Computed values

Within rev-vdW-DF2, Ta<sub>5</sub>Pb intermetallic (Cmmm) is found to have a density of states N(E) averaged over approximately E<sub>F</sub> ± 0.2 eV of 0.729 states/eV per atom.
The (100) surface of Ba<sub>3</sub>ScBi<sub>3</sub> intermetallic (P2<sub>1</sub>/c) (BaBi termination above Ba, from the bulk band edges) was studied in HSE06, where its surface ionization potential (IP) equals 3.82 eV.
Within r2SCAN, Sc<sub>3</sub>MgNi<sub>4</sub> intermetallic (R-3m) is found to have a Sc 3d orbital occupancy per atom of 2.0, a Sc 3d-band center vs. E<sub>F</sub> (occupied states) of -2.16 eV, a Ni 3d orbital occupancy per atom of 8.9 and a Ni 3d-band center vs. E<sub>F</sub> (occupied states) of -1.98 eV.
Electrons in Lu6WO12 (R-3) was studied in r2SCAN + SOC (remark: The electrons are so heavy that they may hop rather than move in bands, which the calculation assumes), where its thermoelectric power at 300 K and a carrier density of 1e+18 cm⁻³ equals -738 uV/K, its thermoelectric power at 300 K and a carrier density of 1e+19 cm⁻³ equals -540 uV/K, its thermoelectric power at 300 K and a carrier density of 1e+20 cm⁻³ equals -340 uV/K and its thermoelectric power at 300 K and a carrier density of 1e+21 cm⁻³ equals -135 uV/K.
Within r2SCAN+rVV10, a CaMg<sub>2</sub>Sb<sub>2</sub>(0001) (P-3m1)/aluminum phosphide (110) (F-43m) stack is found to have a W<sub>sep</sub> of 0.87 J/m^2, a shortest film–substrate distance of 2.47 angstrom and an interface dipole of -1.33 eV.
Within PET-OMAD-S (machine-learned potential), TaMoN (tantalum molybdenum nitride) (P4/nmm) (uniaxially strained by -2% along [001]) is found to have a volume of 12.0 Å^3/atom. In experiments on unstrained TaMoN (P4/nmm), the volume is 12.34 Å³/atom (diffraction).
Within r2SCAN, the (010) surface of huttonite (ThSiO<sub>4</sub>) is found to have a surface formation energy of 0.91 J/m^2.
TaIn<sub>3</sub> intermetallic (I4/mmm) was studied in PET-OMat-S (machine-learned potential), where its bulk modulus B equals 86 GPa.